Formula; Symmetry; Case; Functional; Remark; Formation energy [eV per atom]; measured
Sc₃Ni₈Zn; R3m; -; DFT (r2SCAN); -; -0.44; -
NiCu₃Au₄; Pmmm; -; DFT (r2SCAN); -; -0.01; -
LaCuSiTe₄; Ama2; -; r2SCAN+rVV10; -; -0.71; -
Pb₂CoMnO₆; R3; -; r2SCAN+U; -; -1.35; -
CdTiO3; Pnma; -; DFT (PBEsol); -; -2.34; CdTiO3 (phase not stated): formation enthalpy = -1231.8 kJ/mol (298 K)
La₃ZnGaS₇; P6₃; -; r2SCAN+rVV10; -; -1.94; -
Ba₃Zn₄; Cmcm; -; DFT (r2SCAN); -; -0.17; -
Sc₃IrC₄; C2/m; -; DFT (r2SCAN); -; -0.62; -
Pt₁₂InSb₃; Fmm2; -; DFT (r2SCAN); -; -0.25; -
Cs2K2TiTe4; C222; -; hybrid DFT (HSE06); doubtful: it includes the strain energy of another functional's geometry; -1.08; -
La₄Ni₃Ge; Pmm2; -; DFT (r2SCAN); -; -0.43; -
Er₅Co₂Te₂; Cmcm; -; DFT (r2SCAN); -; -0.79; -
ZnRuPt₃; P2/m; superlattice with a 1 + 1 repeat; DFT (r2SCAN); -; -0.06; -
Y₃Ni₇B₂; R3̄m; -; DFT (r2SCAN); -; -0.47; -
Rb₂CdU₂Se₆; C2/m; -; r2SCAN+rVV10; -; -1.39; -
Ca3Co4As4; I-43m; -; DFT (r2SCAN); -; -0.66; -
rock salt lanthanum phosphide; -; -; HSE06+D3; -; -1.82; formation enthalpy = -72.2 kcal/mol (NaCl type)
Ca2LaCuSe4; Cmcm; -; r2SCAN+rVV10; -; -1.91; -
La₃Re₂O₁₀; C2/m; -; DFT (r2SCAN); -; -2.86; -
rock-salt HgS; Fm-3m; -; r2SCAN+D3(BJ); doubtful; -0.12; HgS (red, P3121): formation enthalpy = -13.9 kcal/mol (298 K)
AgInSe₂ (silver indium selenide); R3m; -; r2SCAN+rVV10; -; -0.41; AgInSe2 (I-42d): formation enthalpy = -241.8 kJ/mol
CsKAu2Se2; Amm2; -; r2SCAN+rVV10; -; -0.81; -
K₂Si₄O₉ (potassium tetrasilicate); P6₃/m; -; DFT (r2SCAN); -; -2.86; K2Si4O9 (P-1): formation enthalpy = -4310 kJ/mol (298 K, thermochemical tables)
YZrZn₁₀; Pmmm; -; DFT (r2SCAN); -; -0.27; -
ErPd₂Si; Pnma; -; DFT (r2SCAN); -; -1.03; -
CsUBS₄; P2₁/m; -; DFT (r2SCAN); -; -1.38; -
C₇H₉N₃O; P2₁/c; -; r2SCAN+rVV10; -; -0.17; -
ScTiCuAl3; P3m1; 1 + 1 superlattice; revTPSS; doubtful: it includes the strain energy of another functional's geometry; -0.36; -
CaRu₂O₆; P3̄1m; -; DFT (LDA); doubtful: it includes the strain energy of another functional's geometry; -1.81; -
WRuNi₂; I4/mmm; -; DFT (LDA); -; -0.05; -
Pd₅PbP; P4/mmm; -; WC; doubtful: it includes the strain energy of another functional's geometry; -0.42; -
Mg4BiSbAs2O12; Amm2; -; DFT (r2SCAN); -; -2.09; -